DFT results

## C1 Ir1 Na2 [P-3m1]
r2SCAN+rVV10 results
volume: 18.1 Å³ per atom

## Mg1 Zr3 [Pm-3m]
r2SCAN results
density: 5.51 g/cm³
cohesive energy: 4.65 eV/atom
states at Fermi level: 0.96 per eV per atom

## Cs2CaLuI6 [P-6m2]
r2SCAN results
density: 4.59 g/cm³
energy above competing phases: 54 meV/atom
cohesive energy: 3.19 eV/atom

## sodium ferrate(V) [P2/c]
r2SCAN results
density: 3.60 g/cm³
energy above competing phases: 13 meV/atom
cohesive energy: 4.01 eV/atom

## Ba1 Cd1 O1 S1 [Cmcm]
r2SCAN results
volume: 21.8 Å³ per atom

## Cd1 Ge1 Te2 [R-3m]
HSE06+D3 results
calculated band gap: 0.00 eV

## Cs1 Cu4 S3 [P4/mmm]
r2SCAN+rVV10 results
density: 5.44 g/cm³
energy above competing phases: 3 meV/atom
cohesive energy: 3.86 eV/atom
states at Fermi level: 0.49 per eV per atom

## α-quartz silicon dioxide(0001), thickness t = 9.1 Å
WC results
surface electron affinity: 4.17 eV
experimental value: SiO2 (amorphous): surface electron affinity = 0.9 eV (298 K)

## w-boron nitride
GLLB-SC results
calculated smallest direct gap: 10.87 eV
experimental value: BN (hexagonal (layered), P63/mmc): smallest direct gap = 6.42 eV (film, 300 K, photocurrent excitation spectroscopy)

## CuAuO2 [R-3m], at 2 GPa
PBE results
net magnetic moment: 0.27 μB per atom

## molybdenum disulphide, sheet, bilayer, 180° twist, S on top of Mo
PET-OMat-S+D3(BJ) (machine-learned potential) results
binding energy of the two layers: 0.462 J/m²

## Ba1 Fe4 O8 Ra1 [P-4]
r2SCAN+U results
volume: 17.7 Å³ per atom

## L10 NiFe(110), thickness t = 7.1 Å
PBE results
largest spin moment on one atom: 2.977 μB

## lithium zirconium nitride [P-3m1], under biaxial strain of -0.8% in the (0001) plane
HSE06@PBE results
calculated band gap: 2.86 eV

## Mn1 Ni1 P1 [F-43m]
PBE results
density: 5.88 g/cm³
energy above competing phases: 261 meV/atom
cohesive energy: 4.34 eV/atom
states at Fermi level: 0.29 per eV per atom

## BaSb2O6 [P-31m]
PET-OMat-S (machine-learned potential) results
volume: 16.4 Å³ per atom
experimental value: volume = 15.59 Å³/atom (294 K, diffraction)

## N1 O3 Pa2 [P-4m2]
PBE results
volume: 13.4 Å³ per atom

## B2 Li9 Si2 [P-3m1]
PBE results
density: 1.34 g/cm³
energy above competing phases: 90 meV/atom
cohesive energy: 2.92 eV/atom
states at Fermi level: 0.14 per eV per atom

## Ca2NiCoN2 [P42/mnm]
r2SCAN results
formation energy: -0.73 eV per atom

## MgSnN2 [R-3m]
PBE results
calculated band gap: 0.00 eV
experimental value: MgSnN2 (alloy, Fm-3m): band gap = 2.3 eV

## B1 Li1 Mg2 Ni5 [I4mm]
r2SCAN results
volume: 11.5 Å³ per atom

## Mo1 Pt1 [P4/mmm]
r2SCAN results
shear modulus: 151 GPa
Young's modulus: 387 GPa

## CaCuO2 [P4/mmm], +1% biaxial strain in the (100) plane
PBEsol results
lattice constant c: 3.180 Å
density: 4.841 g/cm³
mean distance to the nearest neighbour: 2.050 Å
shortest distance from O to its first shell of neighbours: 1.897 Å
longest distance from O to its first shell of neighbours: 1.928 Å
strain normal to the (100) plane: -0.588 %
experimental value: unstrained CaCuO2 (tetragonal, P4/mmm): a = 3.85, c = 3.16 Å

## Pb2HfZrO6 [P4mm], 2 + 2 superlattice
PBE results
mean electron effective mass: 0.31 electron masses

## As1 Mn1 Ni1 [F-43m], double counting: fixed, kelvin: 600
PBEsol+DMFT at 600 K with a fixed double counting results
magnetic ions' share of the states at the poorer edge of the gap by DMFT, taken as 0 if there is no gap or a wide band sets it: 0.0 %

## InOI [Pmmn]
r2SCAN, of the electrons alone results
birefringence: 0.358
refractive index: 2.169

## Cs1 F2 I1 Sn1 [Cm]
G0W0@r2SCAN (with r2SCAN's spin-orbit coupling added) results
calculated least direct gap by G0W0 with spin-orbit coupling: 5.76 eV
calculated excess of the least direct gap over the band gap by G0W0 with spin-orbit coupling: 0.22 eV

## Pt3B2 [Pbcn]
r2SCAN results
volume: 12.3 Å³ per atom

## Cu1 S5 Sn1 Ta1 [P2_1/m]
r2SCAN results
holes' distance to the next band at their edge: 0.35 eV
holes' least distance to the next band, among the states near their edge: 0.24 eV
ratio of the heaviest to the lightest hole mass within the layers: 18.6
hole mass in the lightest direction within the layers: 0.45 mₑ

## L12 ScGa3 [Pm-3m]
r2SCAN results
electrons' mean free path at 300 K: 8.067 nm

## Sr2AsF [P21/c]
r2SCAN results
net magnetic moment: 0.00 μB per atom

## C1 Li1 [Immm]
GW (G0W0@PBEsol) results
calculated band gap: 5.45 eV